DFT results

| Crystal | Space group | Case | Method | Remark | Result | experimental value |
|---|---|---|---|---|---|---|
| LiCa2NpN4 | I4/mmm | - | r²SCAN | - | m_h* (ab plane) 0.26 mₑ | - |
| AgMg (110) bonded to bixbyite-type In2O3 (110) | - | - | r2SCAN+rVV10 | this method failed its lab check | interfacial work of separation 1.75 J/m^2; work of adhesion (lesser of the work of separation and twice the metal surface energy) 1.75 J/m^2; equilibrium wetting angle θ_eq 53 degrees | - |
| FePd3Ni2 | Cmmm | - | SevenNet-0 (machine-learned potential) | without LO-TO splitting | maximum zone-center phonon frequency (no LO-TO splitting) 195 cm-1 | - |
| VFeSi | Pnma | - | r²SCAN | - | average QTAIM atomic volume of V 10.4 Å^3; average QTAIM atomic volume of Fe 12.0 Å^3; average QTAIM atomic volume of Si 14.8 Å^3 | - |
| Ba3Zr2S7 | P42/mnm | on the r2SCAN+rVV10 structure | r2SCAN0 | - | calculated energy gap 2.48 eV | band gap = 1.28 eV (single crystal, 295 K, photoluminescence peak) |
| MoTe2/SnSe van der Waals heterostructure | - | - | r2SCAN+rVV10 with HSE06 band edges | this method failed a lab check: barrier for holes | ΔE_v (SnSe relative to MoTe2) 0.358 eV | - |
| Mo6WV | Cmmm, orthorhombic | - | r²SCAN | - | width of the photon-energy range with hyperbolic dispersion 0.00 eV; average interband ε₂ between 800 and 2500 nm 27 | - |
| Al5As2PSe3 | Pmm2, orthorhombic | - | r²SCAN | - | mean force-constant self-term for Al 170 N/m; mean force-constant self-term for As 185 N/m; mean force-constant self-term for P 193 N/m; mean force-constant self-term for Se 131 N/m | - |